Compound, Space group, Case, expt., Theory, Remark, Formation energy [eV/atom]
Cr₄Nb₅, I4/mmm, -, -, PBEsol, -, 0.08
BiScK₂Te₄, P2/m, -, -, LDA, -, -0.98
CdCN₂, I4̄2d, -, -, LDA, -, -0.02
WSnSSe₃, Pm, -, -, RPA@r2SCAN, -, -0.36
MoSr₃O₆, P1, -, -, r2SCAN, -, -2.87
HfAt₂O₇, Cmcm, -, -, r2SCAN, -, -1.35
Mg5TiIn2, Amm2, -, -, r2SCAN, -, -0.09
VO₅S, P1̄, -, VO5S (phase not stated): formation enthalpy -1309 kJ/mol (298 K), r2SCAN+U, -, -1.91
Zr₂Hf₂O, P3̄m1, -, -, r2SCAN, -, -1.05
LaIn2Pb, P4/mmm, -, -, r2SCAN, -, -0.58
AlZn₂Sr₂, Immm, -, -, r2SCAN, -, -0.26
K2PtCl6-type TcCs₂Cl₆, -, -, -, r2SCAN+rVV10, -, -1.79
ordered Mg₀.₅Zn₀.₅Se, Pmn2₁, -, -, r2SCAN+rVV10, -, -1.13
CuNi₄W, F4̄3m, -, -, PBEsol, -, 0.04
Ir₆MoMn, P6̄m2, 1/1 SL, -, PBEsol, -, -0.24
Mo₂La₂C₃, C2/m, -, -, SCAN, doubtful: it includes the strain energy of another functional's geometry, -0.27
Sr3Ca2Au, Immm, -, -, r2SCAN, -, -0.26
Zn₄MnZr₅, P4/mmm, -, -, r2SCAN, -, -0.25
D8₈ Mn₅Si₃, -, -, formation enthalpy -231 kJ/mol (298 K), r2SCAN, -, -0.37
CuRb₂Fr₂O₂, C2/m, -, -, r2SCAN+rVV10, -, -0.99
ScHf2NbC4, P2/m, -, -, PET-OMAD-S (machine-learned potential), -, -0.83
β-CrPO₄, -, -, -, r2SCAN+U, -, -2.47
ZrLa₆O₁₂, R3̄, -, -, r2SCAN, -, -3.45
Ba2CN2BrI, Cm, -, -, LAK, -, -1.66
PtCo, Cmcm, -, PtCo (P4/mmm): formation enthalpy -25 kJ/mol (thermochemical compilation), r2SCAN, -, -0.11
RuBa₂LiO₆, Fm3̄m, -, -, optB88-vdW, doubtful: it includes the strain energy of another functional's geometry, -2.32
Cu₂RbK₃Sb₂, Pm, -, -, MACE-MPA-0 (machine-learned potential), -, -0.31
Bi₂La₆SbTe₃, C2/m, -, -, r2SCAN+rVV10, -, -1.64
PbNb₆TaZr₂, P4/mmm, -, -, r2SCAN, -, -0.02
NbSi, Cmcm, -, -, r2SCAN, -, -0.61
BaSrMgIn, F-43m, -, -, HSE06, doubtful: it includes the strain energy of another functional's geometry, -0.28
K2MnRhH6, Fm-3m, -, -, r2SCAN, -, -0.22